DFT results

We ran r²SCAN on triclinic YWN₂ (space group P1̄) and found that its rigidity modulus is 146 GPa and its Young's modulus (Y) is 365 GPa.

When orthorhombic BaAg₂SnS₄ (space group I222) is calculated with r2SCAN+rVV10, the rigidity modulus is 18 GPa and the Young's modulus (Y) is 46 GPa.

We ran r²SCAN on monoclinic Sc₂NiSi₂ (space group C2/m) and found that its rigidity modulus is 76.7 GPa, its Young's modulus (Y) is 191 GPa, its Poisson's ratio is 0.24, its calculated density is 4.22 g/cm³, its modulus of hydrostatic compression is 125 GPa and its A^U is 0.07.

When tetragonal V₃Cr₂Ga (space group P4/mmm) is calculated with r²SCAN, the rigidity modulus is 73.3 GPa, the Young's modulus (Y) is 183 GPa, the Poisson's ratio is 0.25, the calculated density is 6.79 g/cm³, the modulus of hydrostatic compression is 122 GPa and the A^U is 0.10.

When tetragonal TcNi (space group P4/mmm) is calculated with r²SCAN, the rigidity modulus is 117 GPa and the Young's modulus (Y) is 308 GPa.

We ran r²SCAN on cubic CaYRhPd (space group F4̄3m) and found that its rigidity modulus is 26.2 GPa, its Young's modulus (Y) is 71.5 GPa, its Poisson's ratio is 0.36, its calculated density is 6.87 g/cm³, its modulus of hydrostatic compression is 87.8 GPa and its A^U is 0.24.

In the lab, Bi2S3 (Pnma) shows a Young's modulus of 41.5 GPa and a bulk modulus of 36.6 GPa. In the lab, Bi2S3 (bismuthinite, Pnma) shows a density of 6.78 g/cm³. When rhombohedral bismuth(III) sulfide (space group R3̄m) is calculated with r2SCAN+rVV10, the rigidity modulus is 21.4 GPa, the Young's modulus (Y) is 53.4 GPa, the Poisson's ratio is 0.25, the calculated density is 6.52 g/cm³, the modulus of hydrostatic compression is 30.8 GPa and the A^U is 1.8.

We ran r²SCAN on E-phase TiNiSi and found that its rigidity modulus is 115 GPa, its Young's modulus (Y) is 286 GPa, its Poisson's ratio is 0.24, its calculated density is 5.75 g/cm³, its modulus of hydrostatic compression is 186 GPa and its A^U is 0.19.

We ran r2SCAN+U on triclinic Li₄Ni₃Pd₃Nb₂O₁₆ (space group P1) and found that its rigidity modulus is 62 GPa and its Young's modulus (Y) is 162 GPa.

When monoclinic Ti₅Ta₂Nb₄ (space group C2/m) is calculated with r²SCAN, the rigidity modulus is 29.7 GPa, the Young's modulus (Y) is 82.9 GPa, the Poisson's ratio is 0.40, the calculated density is 8.28 g/cm³, the modulus of hydrostatic compression is 132 GPa and the A^U is 0.13.

Measurements on Si3N4 (P31c) find a Young's modulus of 310 GPa (α, ceramic). Measurements on Si3N4 (β, P63/m) find a shear modulus of 120 GPa (ceramic, sintered with 2 wt% Al2O3 and 6 wt% Y2O3, over 99.5% dense). When alpha-silicon nitride is calculated with r²SCAN, the rigidity modulus is 145 GPa and the Young's modulus (Y) is 362 GPa.

We ran r²SCAN on hexagonal Zr₄InAlC₂ (space group P6̄m2) and found that its rigidity modulus is 93.4 GPa, its Young's modulus (Y) is 226 GPa, its Poisson's ratio is 0.21, its calculated density is 6.16 g/cm³, its modulus of hydrostatic compression is 129 GPa and its A^U is 0.04.